{"formula": "Ga4 Ge1 S4 Si1", "sg": "P3m1", "xc": "r2SCAN+D4", "calculated E_gap [eV]": 0.97}
{"formula": "Hg1 Pb1 Sr2", "sg": "I4/mmm", "xc": "r2SCAN+rVV10", "volume per atom [Å³/atom]": 32.3}
{"formula": "Au1 Rb1 Te1", "sg": "P6₃/mmc", "xc": "r²SCAN", "theoretical density [g/cm^3]": 6.71, "cohesive energy per atom [eV per atom]": 2.92, "density of states at the Fermi energy [per eV per atom]": 0.02}
{"formula": "BaGe4", "sg": "I4/mmm", "xc": "r2SCAN, for the best-conducting or the mean polarisation", "lowest plasmon energy for the most conductive or the average polarisation [eV]": 12.40}
{"formula": "Nb₂AlC MAX phase", "sg": "P6₃/mmc", "lab value": "resistivity 29 μΩ cm (300 K)", "xc": "r²SCAN", "bulk resistivity at room temperature [micro-ohm cm]": 16.2}
{"formula": "Al20 N21 Ti36", "sg": "P3m1", "xc": "r2SCAN, from the Fermi surface", "direction-averaged plasma frequency [eV]": 3.11}
{"formula": "RbSrBiO3", "sg": "P-3", "xc": "r²SCAN", "r2SCAN electronic dielectric constant": 3.43}
{"formula": "C1 Mn3 Zr3", "sg": "Fd3̄m", "xc": "r²SCAN", "max. atomic moment [Bohr magnetons]": 3.59, "saturation magnetization [T]": 0.24, "magnitude of the spin polarization at the Fermi level [%]": 27}
{"formula": "TlAgMn2Te4", "sg": "Imma", "xc": "r2SCAN+rVV10", "theoretical density [g/cm^3]": 7.42, "energy relative to competing phases [meV per atom]": 49, "cohesive energy per atom [eV per atom]": 3.14, "density of states at the Fermi energy [per eV per atom]": 0.33}
{"formula": "B2 ScAg", "case": "uniaxial strain ∥ [001]: +3%", "xc": "GGA-PBEsol", "theoretical density [g/cm^3]": 6.534, "mean distance to the closest neighbouring atom [Å]": 2.934, "shortest Sc nearest-neighbour distance [Å]": 2.934, "maximum first-shell Sc–neighbour separation r_max [Å]": 2.934, "average transverse strain [%]": -1.256}
{"formula": "ordered Sc₀.₅In₀.₅N", "sg": "P3m1", "case": "superlattice period 1 + 1", "xc": "GGA-PBEsol", "volume per atom [Å³/atom]": 14.7}
{"formula": "As2 Ca1 Pd2", "sg": "I4/mmm", "xc": "MACE-MPA-0 (machine-learned potential)", "volume per atom [Å³/atom]": 19.4}
{"formula": "Al2 Be1 S4", "sg": "I4̄", "xc": "r2SCAN+rVV10", "net spin moment [Bohr magnetons per atom]": 0.00}
{"formula": "Y2Te5O13", "sg": "P-1", "xc": "r2SCAN+rVV10", "remark": "without LO-TO splitting", "highest optical phonon frequency at Γ [cm-1]": 821}
{"formula": "Lu1 O4 Ru1", "sg": "P2₁/c", "xc": "r²SCAN", "theoretical density [g/cm^3]": 8.11, "cohesive energy per atom [eV per atom]": 5.94}
{"formula": "TiP-type ZrAs", "sg": "P6₃/mmc", "lab value": "resistivity 393 μΩ cm (powder, 300 K, four-lead)", "xc": "GGA-PBEsol", "bulk resistivity at room temperature [micro-ohm cm]": 30.4}